Simulation summary

Mg8TiSn7N16 in No. 1 by r²SCAN -> cell volume per atom 13.8 A^3/atom
Ga5PAs4 in No. 166 by HSE -> theoretical bandgap 0.00 eV; vs experiment: Ga5PAs4 (alloy, F-43m): band gap = 1.62 eV (300 K)
HfV2B4 in Immm by r²SCAN -> N(EF) 0.19 per eV per atom
KGdS2 in No. 166 by r²SCAN -> formation energy -2.15 eV/atom
Be2PN3 in No. 36, at 10 gigapascals by HSE -> theoretical minimum direct band gap 6.436 eV
Mg6VO8 in No. 225 by r2SCAN+U -> linear pressure coefficient of Eg -5.0 meV/GPa, theoretical band gap volume deformation potential 0.74 eV, theoretical derivative of the smallest direct gap with respect to ln V 0.74 eV, logarithmic volume derivative of the magnetic moment 0.12, bulk modulus −V(∂P/∂V) 150 GPa
NiGeTeO6 in P-31c by r2SCAN+U -> in-plane strain ε at the optimal symmetry-retaining epitaxial match with sapphire(0001) 0.60 %, area of the smallest cell commensurate with sapphire(0001) at no more than 2% misfit 21 Å², misfit strain for the best simple symmetry-preserving match to Co(0001) 0.6 %, misfit strain for the best simple match to sapphire(0001) 0.60 %
Sc7SbS5 in No. 63, Mössbauer signal from 121Sb nuclei by r²SCAN -> Sb isomer shift relative to InSb 1.78 mm/s, signed quadrupole coupling constant (QCC) of Sb 4.83 mm/s, EFG Vzz (Sb) -11.0 ×10²¹ V/m², electric field gradient asymmetry η at the antimony nucleus 0.71
barium metatantalate in No. 123 by TM -> theoretical minimum direct band gap 2.626 eV; vs experiment: BaTa2O6 (tetragonal, P4/mbm): band gap = 3.8 eV
In2Te2Se in I41md, holes by HSE06+SOC -> S at carrier concentration 1e+18 cm⁻³ and T = 300 K 411 uV/K, S at carrier concentration 1e+19 cm⁻³ and T = 300 K 228 uV/K, S at carrier concentration 1e+20 cm⁻³ and T = 300 K 108 uV/K, S at carrier concentration 1e+21 cm⁻³ and T = 300 K 56 uV/K
AlAsS4 in No. 112 by r2SCAN+rVV10 -> electron band mass 1.30 m_0
LiAlTe2O8 in No. 12 by r²SCAN (remark: without LO-TO splitting) -> highest phonon wavenumber at q = 0 (without LO–TO splitting) 872 cm⁻¹
Ta2B on AlGaN2(000-1) by r2SCAN with HSE06 band edges (remark: this method failed its lab check) -> n-type barrier height 0.88 eV, p-type barrier height 3.30 eV
Ag6ZnAl5 in C2/m by r²SCAN -> Ag-4d N(EF) per eV per Ag atom 0.052, Zn-3d N(EF) per eV per Zn atom 0.006, Al-3p N(EF) per eV per Al atom 0.26
TiCoGe2(100) in No. 129, film 7.4 angstroms in thickness by GGA-PBEsol -> density of states within about 0.2 eV of the Fermi energy 0.615 states/eV per atom
Al2TeS2 in No. 109, negative charge carriers (e⁻) by HSE06+SOC -> S at carrier concentration 1e+18 cm⁻³ and T = 300 K -431 uV/K, S at carrier concentration 1e+19 cm⁻³ and T = 300 K -249 uV/K, S at carrier concentration 1e+20 cm⁻³ and T = 300 K -156 uV/K, S at carrier concentration 1e+21 cm⁻³ and T = 300 K -63 uV/K